Formula & Space group & System & Theory & Remark & Cell volume per atom [Å³ per atom] & measured \\
\hline
Cu$_2$Se$_3$ & P2/m & - & r²SCAN+rVV10 & - & 20 & - \\
CaTaAs2 & R-3m & - & r2SCAN meta-GGA & - & 21 & - \\
La2Si & Cmcm & - & DFT (PBEsol) & - & 29 & - \\
Y$_2$Si$_3$ & Imm2 & - & r2SCAN meta-GGA & - & 21 & - \\
HgGeSb$_2$ & I$\bar{4}$2d & - & r²SCAN+rVV10 & - & 31 & - \\
MgHgS2 & P3m1 & +1.5% uniaxial strain along [1-100] & r²SCAN+D3(BJ) & - & 24 & - \\
Pb3Si3N8 & P-6 & +1.6% biaxial strain in the (0001) plane & PET-MAD-S 1.6 (machine-learned potential) & - & 14 & - \\
SmScAs2 & R-3m & - & DFT (PBEsol) & - & 23 & - \\
Gd$_4$GaTe$_3$ & P2/c & - & r2SCAN meta-GGA & - & 30 & - \\
HfSTe & F-43m & - & HSE06 hybrid DFT & - & 28 & - \\
MnGaAl$_3$ & Imma & -0.75% (001) biaxial strain & DFT (PBEsol) & - & 15 & - \\
MnPSe$_3$ (manganese selenophosphate) & R$\bar{3}$ & - & B3LYP & it relaxed far from the starting structure & 42 & - \\
Fe$_2$PdPt & P4/mmm & - & r2SCAN meta-GGA & - & 14 & - \\
YPt$_2$ & Fd$\bar{3}$m & - & r2SCAN meta-GGA & - & 19 & volume 18.22 Å³/atom (diffraction) \\
AgTaTeO$_6$ & P$\bar{3}$1c & - & r2SCAN meta-GGA & - & 14 & - \\
Pb$_4$CdHgS$_4$Se$_2$ & P1 & - & r2SCAN meta-GGA & - & 27 & - \\